DFT results

monoclinic PuRb$_{2}$CsF$_{6}$ in #14
functional: r²SCAN+U
magnitude of the Pu spin magnetic moment with spin-orbit coupling: 4.22 Bohr magnetons
total spin magnetic moment with spin-orbit coupling: 4.86 μB per formula unit

tetragonal strontium lanthanum gallate (SrLaGaO$_{4}$) in #107
functional: DFT (r2SCAN)
formation enthalpy: -2.99 eV/atom

cubic thorium disulphide (ThS$_{2}$) in #225, (111) slab, 11.4 Å slab
functional: DFT (r2SCAN)
computed direct band gap: 2.979 eV

monoclinic VSbP$_{2}$O$_{8}$ in #11
functional: r²SCAN+U shifted to the HSE06 gap
refractive index nearly perpendicular to (100) at a wavelength of 589 nm: 1.78
n at 589 nm along the indicatrix axis 5° from the crystallographic c axis: 1.83
refractive index n$_{b}$ at 589 nm: 1.90

Ca8Bi5S in I-4
functional: r²SCAN+rVV10
Ca 3d partial density of states at the Fermi level per eV per Ca atom: 0.21
Bi 6s partial density of states at the Fermi level per eV per Bi atom: 0.003
Bi 6p partial density of states at the Fermi level per eV per Bi atom: 0.86
S 3p partial density of states at the Fermi level per eV per S atom: 0.049

triclinic C$_{26}$H$_{32}$F$_{2}$S$_{2}$ in #2
functional: r²SCAN+rVV10
mean C Bader volume: 9.2 Å3
mean H Bader volume: 6.9 Å3
mean S Bader volume: 25.0 Å3
mean F Bader volume: 15.7 Å3

monoclinic Ba$_{3}$S$_{4}$I$_{2}$ in #15, Vac$_{\mathrm{Ba}}$ defect, Wyckoff 4e, x = 0, y = 0.18, z = 0.25, equilibrated with the competing phases the compound would decompose into
functional: r²SCAN+rVV10 with HSE06 band edges
remark: further charges may be stable
E$_{f}$(q = +1, E$_{F}$ = E$_{VBM}$): 1.76 eV
E$_{f}$(q = 0, E$_{F}$ = E$_{VBM}$): 2.13 eV
E$_{f}$(q = -1, E$_{F}$ = E$_{VBM}$): 2.88 eV
E$_{f}$(q = -2, E$_{F}$ = E$_{VBM}$): 4.08 eV

NaCuPdF6 in P42nm
functional: DFT (r2SCAN)
spin polarisation at the Fermi level: -100 %

hexagonal AuPt$_{2}$Mg$_{3}$Y$_{3}$ in #189
functional: DFT (r2SCAN)
worst-axis resistivity scaling figure of merit ρ$_{0}$ × λ: 27.6 ×10⁻¹⁶ Ω m²

amorphous Ge$_{48}$Sb$_{5}$Te$_{18}$Se$_{29}$
functional: r²SCAN+rVV10
remark: a learned potential made the glass
density: 5.098 g/cm^3
Young modulus: 30.133 GPa
mean number of nearest neighbours: 3.023
mean nearest-neighbour bond distance: 2.570 Å
E$_{form}$: -0.027 eV/atom

hafnium zirconate (HfZrO$_{4}$) in #7, Sr$_{\mathrm{Hf}}$–Sc$_{\mathrm{Hf}}$, alloy with ordered site occupancy
functional: hybrid DFT (HSE06)
remark: the host may rearrange around Sc_Hf–Sr_Hf(+2); the host may rearrange around Sc_Hf(+1); the host may rearrange around Sr_Hf(+2)
pairing energy (Fermi level at the host's own trapped hole's level, energy released on pairing): 0.33 eV

orthorhombic DySI in #59, valence-band holes
functional: hybrid DFT (HSE06)
thermopower S with 1e+18 carriers/cm³ at 600 K: 671 μV K⁻¹
thermopower S with 1e+19 carriers/cm³ at 600 K: 473 μV K⁻¹
thermopower S with 1e+20 carriers/cm³ at 600 K: 278 μV K⁻¹
thermopower S with 1e+21 carriers/cm³ at 600 K: 110 μV K⁻¹

Zr3Si2 on Si(111)
functional: DFT (r2SCAN)
interfacial energy per unit area (γ$_{int}$): 0.771 J/m^2

Y4ZnSi3 in Pmm2
functional: DFT (r2SCAN)
density of states at the Fermi level: 0.48 per eV per atom

Na3Cr3SiS8 in R-3m
functional: DFT (r2SCAN)
mean Na Bader volume: 9.2 Å3
mean Cr Bader volume: 9.7 Å3
mean Si Bader volume: 5.9 Å3
mean S Bader volume: 27.0 Å3

Ruddlesden-Popper Mo$_{2}$Sr$_{3}$O$_{7}$, (001) slab
functional: DFT (r2SCAN)
H$_{2}$O adsorption energy (r2SCAN): -1.12 eV
NH$_{3}$ adsorption energy (r2SCAN): -0.70 eV
r2SCAN adsorption energy difference (H$_{2}$O minus NH$_{3}$): -0.414 eV

α-aluminum(III) oxide in #167, H$_{\mathrm{i}}$–C$_{\mathrm{Al}}$
functional: PBE0
remark: C_Al–H_i(-2) has rearranged away from the named sites; the host may rearrange around C_Al–H_i(-3)
(2−/3−) charge transition level above the VBM: 6.90 eV

trigonal iron dibromide (FeBr$_{2}$) in #164
functional: HSEsol
average volume per atom: 26.3 Å³/atom
observed: volume = 25.63 Å³/atom (293 K, diffraction)

tetragonal Ga$_{2}$In$_{2}$AgMg$_{5}$ in #127
functional: DFT (r2SCAN)
450 nm reflectance: 75 %
550 nm reflectance: 82 %
633 nm reflectance: 82 %
650 nm reflectance: 82 %

orthorhombic magnesium heptaboride (MgB$_{7}$) in #74
functional: DFT (r2SCAN)
C44: 153 GPa
C55: 240 GPa
C66: 189 GPa

rhombohedral Ti$_{4}$HfC$_{5}$ in #166
functional: PET-OMat-S (machine-learned potential)
elastic stiffness coefficient c$_{44}$: 168.3 GPa
Voigt-Reuss-Hill Poisson ratio ν$_{VRH}$: 0.226
polycrystalline longitudinal sound velocity: 8.264 km/s
v$_{t}$ (polycrystal): 4.920 km/s
Debye temperature from elastic constants: 736.0 K

tetragonal Sc$_{2}$La$_{2}$O in #123
functional: DFT (r2SCAN)
bare Drude plasma energy: 3.66 eV
smallest principal value of unscreened ħω_p: 3.48 eV
lowest plasmon frequency: 8.43 eV
localised surface plasmon Q factor (−ε$_{1}$/ε$_{2}$) for 633 nm light: 0.39
solar absorptance α$_{s}$ (opaque): 40 %
visible light transmittance of a 10 nm film: 31 %

monoclinic CrCuLiF$_{6}$ in #15
functional: hybrid DFT (HSE06)
computed band gap E$_{g}$: 3.80 eV

monoclinic NbLi$_{2}$OF$_{5}$ in #5
functional: DFT (r2SCAN)
energy separation between the two highest valence bands: 0.03 eV

rhombohedral Ag$_{3}$PS$_{3}$ in #161
functional: DFT (r2SCAN)
density: 5.05 g/cm^3

cubic CoSi$_{2}$(110) on top of orthorhombic Al$_{4}$CO$_{4}$(110)
functional: r²SCAN+rVV10
smallest cross-interface atomic separation: 1.70 Å
dipole-induced potential shift at the interface: 0.67 eV

cubic perovskite barium thorium oxide
functional: DFT (r2SCAN)
magnetic moment: 0.00 μB per atom

Rb2MnCr2Se6 in C2/m
functional: r²SCAN+rVV10
d$_{NN}$(Mn–Se): 2.50 Å
d$_{NN}$(Cr–Se): 2.54 Å
d$_{NN}$(Rb–Se): 3.36 Å

rhombohedral Nb$_{4}$Ba$_{5}$LiO$_{15}$ in #166
functional: DFT (r2SCAN)
degree of transport spin polarisation: 97 %

rhombohedral MnRb$_{4}$Br$_{6}$ in #167
functional: r²SCAN+U+rVV10
remark: without LO-TO splitting
highest Γ-point phonon frequency: 155 cm⁻¹

orthorhombic indium(I) tetrafluoroborate (InBF$_{4}$) in #31
functional: DFT (r2SCAN)
indium electric field gradient (V$_{zz}$): -3.43 ×10²¹ V/m²
EFG asymmetry parameter η at the In site: 0.56
abs(C$_{Q}$) for In: 64.1 MHz
frequency of the uppermost In NQR line: 10.4 MHz
boron electric field gradient (V$_{zz}$): 0.15 ×10²¹ V/m²
EFG asymmetry parameter η at the B site: 0.09

C30H28N4 in P-1
functional: r²SCAN+rVV10
conduction-band effective mass: 2.40 m₀